First-principles data

compound; symmetry; system; functional; remark; result; measured
KCaBr3; Pnma; -; r2SCAN+rVV10; -; "volumetric mass density 3.27 g/cm3; decomposition energy (negative if stable) 9 meV/atom; atomisation energy per atom 3.71 eV atom⁻¹"; -
NaSbF6; Fm-3m; -; TPSS; -; m_e* 0.98 m_0; -
NbTiCN; P3m1; -; SevenNet-0 (machine-learned potential); -; lowest optical phonon frequency at Γ (imaginary shown as negative) 132.3 cm^-1; -
Ga2NP; P-4m2; -; PET-OMAD-S (machine-learned potential); -; "isotropic shear modulus μ (Hill approximation) 64.92 GPa; Young's modulus (Voigt–Reuss–Hill average) 163.8 GPa; stiffness matrix element C11 223.5 GPa; stiffness matrix element C12 37.71 GPa; stiffness matrix element C13 85.14 GPa; stiffness matrix element C33 166.0 GPa"; -
CuZn2GaS4; I-4; -; r²SCAN; -; average volume per atom 19.1 Å^3/atom; CuZn2GaS4 (I-42m): volume 19.03 Å³/atom (299 K, diffraction)
CsLiTl2F6; F-43m; -; r²SCAN; -; "volumetric mass density 6.85 g/cm3; decomposition energy (negative if stable) 12 meV/atom; atomisation energy per atom 3.62 eV atom⁻¹"; -
NaBiTeSe; P3m1; nonmagnetic calculation; r2SCAN+rVV10; -; "volumetric mass density 6.17 g/cm3; atomisation energy per atom 2.95 eV atom⁻¹"; -
Ca2MnGe2; Cmcm; double counting: fixed, kelvin: 600; PBEsol+DMFT at 600 K with a fixed double counting; -; minimum of the magnetic-ion character at the VBM and at the CBM (DMFT, 0 if gapless or if the gap is set by a wide band) 0.0 %; -
Ba2AcBiO6; I4/m; -; r²SCAN; -; "effective electron mass m_n* in the direction of lowest mass 0.47 m_0; heaviest principal electron mass 0.51 m_0; electron effective mass for density of states calculations 0.76 m_0; splitting between the lowest and next conduction bands at the conduction band minimum 3.48 eV; minimum interband spacing to the next-higher band over near-edge electron states 3.30 eV; smallest principal effective mass of holes 1.04 m_0"; -
Sc2InAlO6; R3; -; GGA-PBE; -; "volumetric mass density 4.800 g/cm3; avg. NN distance r_NN 2.000 Å; lattice parameter along the a axis 5.297 Å; cell parameter along the c axis 14.00 Å; mean In-site bond distance (CN = 6) 2.213 Å"; -
Li2PtSb; F-43m; -; GGA-PBEsol; without LO-TO splitting; top zone-centre optical mode 372 cm^-1; -
Ba2NH; R-3m; -; GGA-PBEsol; -; theoretical band gap 0.93 eV; -
α-Mg; -; -; GGA-PBE; -; "average DOS within approximately ±0.2 eV of the Fermi level 0.418 states/eV per atom; average Fermi velocity 9.961 10⁵ m/s"; -
Ba2CdAs2; Cmc21; -; HSEsol; -; average volume per atom 31.6 Å^3/atom; volume 32.18 Å³/atom (150 K, diffraction)
Li5FeN2; Immm; -; r²SCAN; -; "volumetric mass density 2.24 g/cm3; atomisation energy per atom 3.21 eV atom⁻¹"; -
LuCoGa; P-62m; -; r²SCAN; -; magnetization M 0.00 μB per atom; -